Simulation summary

[r²SCAN+rVV10 with HSE06 band edges] orthorhombic Zr2Se(010) on a trigonal ZrSe2(0001) substrate (remark: this method failed a lab check: a barrier's change between two metals on one substrate): electron barrier = 0.103 eV, hole barrier = 0.742 eV
[r2SCAN] NaIn3S5 in Pbam: bulk modulus = 57 GPa
[r2SCAN] HfTi3In4 in Pmma: states at the Fermi level = 0.61 per eV per atom
[r2SCAN] PmScNpO6 in P-31c: formation energy = -3.47 eV per atom
[HSE06] Hf4InGaC2 in R-3m, superlattice period 1 + 1: volume = 16.9 Å³ per atom
[r²SCAN with spin–orbit coupling] CsCl-type RuSi, mobile holes (h⁺) (remark: The undoped crystal's own electrons and holes change the coefficient by 10 μV/K or more up to 10²⁰ per cm³ at 300 K, up to 10²¹ at 600 K and up to 10²¹ at 900 K, and the second set's often at heavier doping and lower temperature too. Those values, of which some even have their sign reversed, hang on the overlap, and on giving electrons and holes the same relaxation time. HSE06 gives these bands no gap): Seebeck coefficient at 300 K (doping 1e+18 per cm³) = -10 μV/K, Seebeck coefficient at 300 K (doping 1e+19 per cm³) = -10 μV/K, Seebeck coefficient at 300 K (doping 1e+20 per cm³) = -10 μV/K, Seebeck coefficient at 300 K (doping 1e+21 per cm³) = 4 μV/K
[r²SCAN with HSE06 band edges] MgGeN2 in Cm, lithium on the magnesium site, on the 2a site, fractional coordinates 0.25, 0, 0.75 (remark: further charges may be stable): emission width at 300 K (electron capture at charge 0) = 0.50 eV
[a dielectric-dependent hybrid with spin–orbit coupling] PbHfO3/BiInO3 on BiInO3(001) (remark: this method failed a lab check: barrier for electrons): electron barrier from the first layer into the second = -0.205 eV
[r2SCAN] cubic InP in F-43m, zinc on the indium site neighboring zinc on the indium site: lowest energy found relative to the nearest pair (charge -2, 5.91 Å apart) = -0.10 eV
[r2SCAN] Y3SiS2 in Immm: elastic constant (C11) = 154 GPa, elastic constant (C12) = 26.3 GPa, elastic constant (C13) = 68.1 GPa, elastic constant (C22) = 212 GPa, elastic constant (C23) = 25.9 GPa, elastic constant (C33) = 152 GPa
[r²SCAN with spin–orbit coupling] Ga4BiAs3 in Amm2 (remark: The undoped crystal's own electrons and holes change the coefficient by 10 μV/K or more up to 10¹⁹ per cm³ at 300 K, up to 10²⁰ at 600 K and up to 10²⁰ at 900 K, and the second set's often at heavier doping and lower temperature too. Those values, of which some even have their sign reversed, hang on the overlap, and on giving electrons and holes the same relaxation time. r2SCAN can close a real gap. HSE06 gives these bands a gap of 0.04 eV): undoped Seebeck coefficient (300 K) = 5 μV/K, undoped Seebeck coefficient (600 K) = -20 μV/K, undoped Seebeck coefficient (900 K) = -46 μV/K
[r2SCAN] Ce2Pt2Cd in P4/mbm, (201) surface, ending in half a plane of Cd over Ce: tensile surface stress averaged over directions = 0.7 N/m
[r²SCAN+rVV10] film of tetragonal HfO2(001) on cubic Ge(100): work of separation = 0.82 J/m², shortest distance across = 1.94 Å, interface dipole = -0.14 eV
[optB86b-vdW] AgCN in P6mm (remark: doubtful: it relaxed to a cell whose proportions differ from the given one's by over 8%): calculated smallest direct gap = 2.331 eV
[r²SCAN+U] (001)-oriented Mg4VO5 surface in I4/m: adsorption energy of H2O on a metal or metalloid ion = -0.68 eV, adsorption energy of NH3 on a metal or metalloid ion = -0.80 eV, adsorption energy of H2O on a metal or metalloid ion less that of NH3 = 0.12 eV
[r2SCAN] MnGaAl in P42/mmc, (100) surface, ending in half a plane of GaAl over Mn2GaAl: work function = 4.50 eV
[r²SCAN+rVV10] C15H10F2O in P-1: energy above hull = 247 meV/atom, cohesive energy = 5.32 eV/atom, density = 1.50 g/cm³
[PBEsol] LiZrPtGa in F-43m, +3% biaxial strain in the (001) plane: energy relative to the unstrained cell = 14.41 meV/atom, mean in-plane stress, positive in tension = 5.038 GPa
[r2SCAN] AgZnAl2 in C2/m: permittivity at 633 nm (ε1) = -24, permittivity at 633 nm (ε2) = 22
[r2SCAN] ErBiGeO5 in Pbca (remark: 4f levels left out): energy above hull = 0.0 meV/atom, density = 7.92 g/cm³, formation energy with spin-orbit coupling = -2.373 eV/atom
[r²SCAN+rVV10] C8H12FeKN8 in C2/c: gap slope with pressure = -49.6 meV/GPa, calculated gap slope with log volume = 0.67 eV, calculated least direct gap slope with log volume = 0.67 eV, hydrostatic bulk modulus = 13.5 GPa
[r2SCAN] PbSnO2F4 in P-1: formation energy = -1.98 eV per atom
[PBE] YAG (Y3Al5O12) in Ia-3d: formation energy = -3.25 eV per atom; vs measured: formation enthalpy = -7177 kJ/mol, or -3.719 eV/atom (298 K, calorimetry)
[r2SCAN] ZrPdZn2 in Cmcm: interband ε2 (3 eV) = 12, interband ε2 (5 eV) = 8.1
[PBEsol+DMFT] TiCu3 in Pm-3m, at the lattice parameters of TiPd3: largest lasting moment of a d shell in the paramagnet = 0.969 μB, largest instantaneous moment of a d shell = 1.849 μB, mass enhancement of the quasiparticles = 1.590
[r2SCAN] monazite-(Nd) (NdPO4): volume = 12.3 Å³ per atom; vs measured: volume = 12.14 Å³/atom (diffraction)
[r²SCAN+rVV10] Ag3HfTe4 in P-43m: interband ε2 (3 eV) = 7.9, interband ε2 (5 eV) = 4.5
[r²SCAN+U] Li2Mn3RhO8 in C2/m: magnetisation = 0.82 T
[revTPSS] Ta2NiS5 in Cmcm: calculated band gap = 0.00 eV; vs measured: band gap = 0.3 eV (single crystal, 15 K, electronic Raman scattering)
[r2SCAN] Zr2Co3Ru in P6_3/mmc: electrons per atom (filled shells, Zr 4d) = 3.1, band centre from the Fermi level (filled shells, Zr 4d) = -2.62 eV, electrons per atom (filled shells, Co 3d) = 7.8, band centre from the Fermi level (filled shells, Co 3d) = -2.58 eV, electrons per atom (filled shells, Ru 4d) = 7.4, band centre from the Fermi level (filled shells, Ru 4d) = -2.76 eV
[r²SCAN+U] In2NpO6 in P42/mnm: energy above hull = 7 meV/atom, density = 7.75 g/cm³
[r2SCAN] BaFeAsO in P4/nmm: density = 5.23 g/cm³